Computed values

Calculations on trigonal ZnGeIn2O5 (P3m1) with HSE06 hybrid DFT yield a calculated Eg (direct) of 2.065 eV. Calculations on zinc-blende GaSb (F-43m) (sheared by +4.5% between the [110] and [001] axes) with HSE06 hybrid DFT yield a calculated Eg (direct) of 0.606 eV, a strain-induced change in total energy of 8.433 meV per atom and a shearing stress of 2.099 GPa. As measured, unstrained GaSb (zincblende, F-43m) has a band gap of 0.67 eV (300 K). Calculations on orthorhombic GaAl2As3 (110) (Cmc2_1) (12.0 Å thick film) with HSE06 hybrid DFT yield a calculated Eg (direct) of 2.263 eV. Calculations on InAl3AsSb3 (R3m) (on the lattice of InAl3PSb3) with OFR2 yield a calculated Eg (direct) of 0.686 eV. With HSE06 hybrid DFT, we obtain for orthorhombic CdZnO2 (Pmn2_1) a calculated Eg (direct) of 1.613 eV. Calculations on rhombohedral InGeTe3 (R-3) (biaxially strained by -1.5% in the (0001) plane) with r2SCAN+D3(BJ) yield a calculated Eg (direct) of 0.820 eV. Calculations on monoclinic FePSe (P2_1/c) with B1WC yield a calculated Eg (direct) of 1.618 eV. Calculations on tetragonal KLiHgS2 (I-4m2) with r2SCAN meta-GGA yield a calculated Eg (direct) of 1.439 eV. Calculations on monoclinic Zr2PbGeS6Se2 (Cm) (external pressure of 4.5 GPa) with PBEsol0 yield a calculated Eg (direct) of 1.765 eV. With DFT (PBEsol), we obtain for α-TeO2 (biaxially strained by -1% in the (110) plane) a calculated Eg (direct) of 2.927 eV. Experimentally, unstrained TeO2 (alpha-TeO2 (paratellurite), P41212) has a smallest direct gap of 3.79 eV (powder, diffuse reflectance spectroscopy). Calculations on trigonal Cd3Sn3S4Se2 (P3m1) with HSE12s (remark: doubtful: the gap is so narrow that the bands may be crossed or inverted) yield a calculated Eg (direct) of 0.424 eV. With B3PW91, we obtain for tetragonal HfSi5N8 (I-4) (ε_biax = +3% in the (001) plane, all other strains zero) a calculated Eg (direct) of 4.806 eV. Calculations on trigonal AcHgO6I (P312) (biaxially strained by -3% in the (0001) plane) with DFT (PBEsol) yield a calculated Eg (direct) of 1.633 eV. With rev-vdW-DF2, we obtain for rhombohedral CaIn2PbBr6 (R3) (-1.5% [0001] uniaxial strain) a calculated Eg (direct) of 2.950 eV. With HISS+SOC, we obtain for PbSi6C7 (R3m) a calculated Eg (direct) of 2.066 eV. Calculations on MgCdTeS (Pm) (+1.8% shear strain between [001] and [010]) with evGW0@r2SCAN yield a calculated Eg (direct) of 2.359 eV. Calculations on rhombohedral BeZn3STe3 (R3m) with HISS yield a calculated Eg (direct) of 1.975 eV and a mh* (harmonic average over directions) of 0.285 m₀. Calculations on Ge2Cd2S3Te (Cm) with HSE06 hybrid DFT yield a calculated Eg (direct) of 1.069 eV. Calculations on monoclinic Bi2InS4I (C2/m) with DFT (PBEsol) yield a calculated Eg (direct) of 1.510 eV. With DFT-LDA, we obtain for monoclinic Sr3SnGe5P6 (Cm) (remark: doubtful: the gap is so narrow that the bands may be crossed or inverted) a calculated Eg (direct) of 0.381 eV. With HSE06 hybrid DFT, we obtain for Al3GaO6 (Pc) (+2% uniaxial strain along [010]) a calculated Eg (direct) of 6.290 eV. When Al3GaO6 (alloy, R-3c) is measured, the band gap is 7.88 eV (film, XPS energy-loss onset). Calculations on monoclinic InGa2BP4 (Pm) (in the unit cell of InGa2BAs4) with DFT (PBEsol) yield a calculated Eg (direct) of 0.254 eV. With WC, we obtain for monoclinic GaY2BP4 (Pm) (in the unit cell of GaIn2BP4) (remark: doubtful: the gap is so narrow that the bands may be crossed or inverted) a calculated Eg (direct) of 0.198 eV. With DFT-LDA, we obtain for tetragonal Cs2BaCl2Br2 (I4/mmm) (in the unit cell of Cs2PbCl2Br2) a calculated Eg (direct) of 4.118 eV.